Calculated properties

| crystal | symmetry | case | measured | method | remark | result |
|---|---|---|---|---|---|---|
| Cs6 Pb1 S4 | P63mc, hexagonal | - | - | r2SCAN+SOC | - | energy separation of the spin-split valence bands 0.00 meV; conduction band spin-splitting energy 4 meV |
| Au1 Ba2 N1 Pt1 | P4/mmm, tetragonal | - | - | r2SCAN+rVV10 | - | electric field gradient V_zz at Ba -21.2 ×10²¹ V/m²; asymmetry parameter η of the Ba EFG tensor 0.14; abs(C_Q) for Ba 121 MHz; position of the highest-frequency peak in the barium NQR spectrum 60.7 MHz; electric field gradient V_zz at N -0.45 ×10²¹ V/m²; asymmetry parameter η of the N EFG tensor 0.00 |
| Ba1 O6 V2 | P-31m, trigonal | holes in the valence band | - | r2SCAN+SOC | - | Seebeck coefficient at 300 K and a carrier concentration of 1e+18 cm⁻³ 509 μV K⁻¹; Seebeck coefficient at 300 K and a carrier concentration of 1e+19 cm⁻³ 313 μV K⁻¹; Seebeck coefficient at 300 K and a carrier concentration of 1e+20 cm⁻³ 138 μV K⁻¹; Seebeck coefficient at 300 K and a carrier concentration of 1e+21 cm⁻³ 74 μV K⁻¹ |
| Ag1 Ir2 Mg3(110) slab | P4/mmm, tetragonal | 4.5 Å thick film | - | DFT (r2SCAN) | - | vacuum work function 3.43 eV |
| BaMnSi3O9 | P-6c2 | - | - | hybrid DFT (HSE06) | - | calculated minimum direct band gap 4.12 eV |
| GaAs0.4375P0.5625/GaAs0.875P0.125 grown on GaAs(001) | - | - | - | HSE06+SOC | - | conduction-band offset (GaAs0.875P0.125 minus GaAs0.4375P0.5625) -0.185 eV; valence-band offset (GaAs0.4375P0.5625 minus GaAs0.875P0.125) -0.125 eV; calculated bandgap of GaAs0.4375P0.5625 1.71 eV; calculated bandgap of GaAs0.875P0.125 1.40 eV |
| Pb(001) coating on rutile-type GeO2(101) | - | - | - | r2SCAN+rVV10 | this method failed a lab check: a work of adhesion's change between two substrates | W_sep 0.84 J m⁻²; W_ad (capped at 2γ_metal) 0.84 J m⁻² |
| Ba1 Cu1 F5 | Imma, orthorhombic | - | - | hybrid DFT (HSE06) | - | calculated band gap E_g 3.48 eV |
| RbH2I3O9 | P1 | - | - | DFT (r2SCAN) | - | spontaneous polarization 8.1 μC/cm2; upper-bound estimate of the polarization reversal barrier E_b 7.5 meV atom⁻¹; polar well depth ΔE per atom (upper bound) 7.5 meV atom⁻¹; upper bound on the ideal switching field 15.1 MV/cm; total-energy difference E(nonpolar reference) − E(polar) 7.5 meV atom⁻¹ |
| L12 Ni3Ge | Pm-3m, cubic | -4.5% biaxial strain parallel to (111) | - | DFT (PBEsol) | doubtful: the average over energy may be far from the value at the Fermi level itself, and can even change the other way | electronic DOS in a window of about ±0.2 eV centered on the Fermi energy 0.524 states/eV per atom |
| La5AsP4 | Immm | - | - | r2SCAN+rVV10 | - | first-neighbor distance r(La–P) 3.02 Å; first-neighbor distance r(La–As) 3.04 Å |
| Cr3S4 | R-3 | at 8 GPa | Cr3S4 (C2/m) at ambient pressure: volume 15.71 Å³/atom (diffraction) | DFT (PBEsol) | - | cell volume per atom 14.3 Å3/atom |